Computed values

[r2SCAN meta-GGA] thulium iridium boride (Tm2Ir5B4) (space group Fmmm, No. 69): volume = 13.5 Å³ per atom
[r2SCAN+rVV10] Zr2HS3Br3 (space group Cm, No. 8): volume = 24.9 Å³ per atom
[r2SCAN meta-GGA] platinum aluminum silicide (Pt4Al4Si3) (space group P-43m, No. 215): volume = 17.7 Å³ per atom
[GGA-PBE] lanthanum copper antimonide (La3Cu3Sb4) (space group I-43d, No. 220): volume = 24.3 Å³ per atom
[r2SCAN meta-GGA] KSnF3 (space group R3c): volume = 19.7 Å³ per atom [experiment: KSnF3 (P-1): volume 19.00 Å³/atom (293 K, diffraction)]
[r2SCAN meta-GGA] intermetallic Rh3Hg4Tl2 (space group I4/mcm, No. 140): volume = 21.4 Å³ per atom
[GGA-PBE] CsCl-type CsBr (space group Pm-3m): volume = 42.4 Å³ per atom
[GGA-PBEsol] rock salt CaO: volume = 13.6 Å³ per atom [experiment: volume 13.92 Å³/atom (298 K, diffraction)]
[r2SCAN+rVV10] Cs2AlBrF4 (space group P4/mmm): volume = 19.6 Å³ per atom
[PET-OMat-S (machine-learned potential)] beryllium telluride (BeTe) (space group F-43m, No. 216), under 6 GPa pressure: volume = 20.8 Å³ per atom
[WC] intermetallic LiPt2 (space group Fd-3m, No. 227): volume = 16.6 Å³ per atom [experiment: volume 18.29 Å³/atom (diffraction)]
[GGA-PBEsol] gold antimonide (AuSb3) (space group R-3m, No. 166): volume = 25.3 Å³ per atom [experiment: AuSb3 (Im-3m): volume 28.09 Å³/atom (diffraction)]
[r2SCAN+D4] lithium bismuth oxide (LiBiO2) (space group Pnma, No. 62): volume = 14.0 Å³ per atom [experiment: LiBiO2 (Ibam): volume 14.51 Å³/atom (diffraction)]
[r2SCAN meta-GGA] Lu2Au2In (space group P42/mnm): volume = 22.1 Å³ per atom
[HSE06 hybrid DFT] AlBN2 (space group R-3m, No. 166): volume = 9.3 Å³ per atom
[r2SCAN meta-GGA] cesium lithium vanadium oxide (Cs2LiVO4) (space group Cmc2_1, No. 36): volume = 18.9 Å³ per atom [experiment: volume 19.02 Å³/atom (diffraction)]
[r2SCAN meta-GGA] ThTc2Si2 (space group I4/mmm), -1.6% biaxial strain in the (001) plane: volume = 17.7 Å³ per atom
[GGA-PBEsol] ordered Ga0.5Al0.5P (space group P-4m2, No. 115), +1.2% biaxial strain parallel to (110): volume = 20.5 Å³ per atom
[GGA-PBEsol] hafnium scandium boride (HfSc3B8) (space group P6/mmm, No. 191): volume = 9.8 Å³ per atom
[r2SCAN meta-GGA] hunchunite (PbAu2): volume = 21.7 Å³ per atom [experiment: volume 20.75 Å³/atom (diffraction)]
[r2SCAN meta-GGA] intermetallic NaTh2ScBi4 (space group R-3m, No. 166): volume = 33.3 Å³ per atom
[r2SCAN+rVV10] SrPtBi (space group Pnma): volume = 25.6 Å³ per atom
[PET-MAD-S 1.6 (machine-learned potential)] NbZrCN (space group P3m1, No. 156): volume = 11.7 Å³ per atom
[r2SCAN meta-GGA] intermetallic K2Mg4Cd13 (space group R3m, No. 160): volume = 24.0 Å³ per atom